crystal, space group, system, theory, volume [A^3/atom], experimental value
hexagonal ReB2, P63/mmc, -, DFT-PBE, 9.2, volume = 9.08 Å³/atom (diffraction)
TlGaSe2, I4/mcm, -, DFT-r2SCAN, 26.7, volume = 26.01 Å³/atom (diffraction)
ZnSe, -, -1% equibiaxial strain in (001), DFT-PBEsol, 22.1, unstrained ZnSe (F-43m): volume = 22.76 Å³/atom (diffraction)
TlPbSeCl, P4/nmm, -, r²SCAN+rVV10, 30.4, -
ZnO, -, -, DFT-PBEsol, 11.9, volume = 11.80 Å³/atom (diffraction)
PdTe2, P-3m1, +1.2% biaxial strain in the (0001) plane, RPBE, 26.3, "unstrained PdTe2 (P-3m1): volume = 23.90 Å³/atom (113 K, diffraction)"
Ba2CaWH6, Fm-3m, -, DFT-r2SCAN, 14.4, -
KCuH2, I4/mcm, -, r²SCAN+rVV10, 15.1, -
La4Bi2S9, Pnma, -, r²SCAN+rVV10, 24.6, -
CsMgF3, Pm-3m, -, DFT-r2SCAN, 14.8, -
CoAs, P63/mmc, -, DFT (LDA), 13.0, CoAs (Cmcm): volume = 13.43 Å³/atom (diffraction)
V2Se2S, C2/m, -, DFT-r2SCAN, 18.7, -